Calculated properties

C5 Ge3 Si6 in R3m (external pressure of 1 GPa) was studied in rev-vdW-DF2, where its V/N equals 13.2 A^3/atom.

B2 LuIr in Pm-3m was studied in AM05, where its V/N equals 18.2 A^3/atom. When LuIr (Pm-3m) is measured, the volume is 18.50 Å³/atom (diffraction).

Cd1 In4 P4 Se1 in R3m was studied in PET-OMat-S (machine-learned potential), where its V/N equals 27.1 A^3/atom.

Within r²SCAN+rVV10, C3H15Mo3N3S4 in P-1 is found to have a V/N of 10.8 A^3/atom. In the lab, it shows a volume of 11.07 Å³/atom (173 K, diffraction).

NiCu3Al3 in R3m was studied in vdW-DF2, where its V/N equals 14.3 A^3/atom.

Within r²SCAN+rVV10, Cu1 Pt1 S2 in P6222 is found to have a V/N of 16.5 A^3/atom.

Within rev-vdW-DF2, L12 Mg3In is found to have a V/N of 22.4 A^3/atom.

Within r²SCAN, Be3 Ru1 in I4mm is found to have a V/N of 9.3 A^3/atom.

Within r²SCAN, Ag1 N4 Pa3 Se2 in R3m is found to have a V/N of 18.1 A^3/atom.

La2 O6 Pd1 Sc1 in C2/m was studied in r²SCAN, where its V/N equals 13.3 A^3/atom.

Within HSE, As1 Cs1 K1 Mg2 Sb1 in Imm2 is found to have a V/N of 32.7 A^3/atom.

Within r²SCAN+rVV10, Ge1 Lu1 Rb1 S3 in P21/m is found to have a V/N of 26.6 A^3/atom.

As3 Cd4 P5 in P1 was studied in HSE, where its V/N equals 25.0 A^3/atom.

Within r²SCAN, GaMo4Se4S4 in F-43m is found to have a V/N of 19.9 A^3/atom.

Cr1 Pt6 Re1 in P4/mmm was studied in GGA-PBEsol, where its V/N equals 14.7 A^3/atom.

C1 Cl1 La2 N3 in Cmmm was studied in r²SCAN, where its V/N equals 18.2 A^3/atom. When C1 Cl1 La2 N3 (Cmmm) is measured, the volume is 18.23 Å³/atom (293 K, diffraction).

Within GGA-PBEsol, zinc-blende HgTe (-1.5% equibiaxial strain in (001)) is found to have a V/N of 34.2 A^3/atom. Experiment gives unstrained HgTe (F-43m) a volume of 34.01 Å³/atom (diffraction).

B2 Co1 Ru5 Ta2 in P4/mbm was studied in r²SCAN, where its V/N equals 12.6 A^3/atom.

Ge1 La2 P3 Pd4 in P-4m2 was studied in r²SCAN, where its V/N equals 18.3 A^3/atom.

C5H3IN2O2 in P1 (external pressure of 4 GPa) was studied in HSE06+D3, where its V/N equals 10.8 A^3/atom.

As1 Ga8 P7 in F-43m was studied in r²SCAN, where its V/N equals 20.5 A^3/atom.

PdNi2Ge4 in R-3m was studied in BEEF-vdW, where its V/N equals 16.1 A^3/atom.

Au1 Ba2 Ca1 Sr1 in P4/mmm was studied in r²SCAN, where its V/N equals 49.9 A^3/atom.

Within r²SCAN+rVV10, Ni2 Rb2 Te4 U1 in P-1 is found to have a V/N of 30.6 A^3/atom.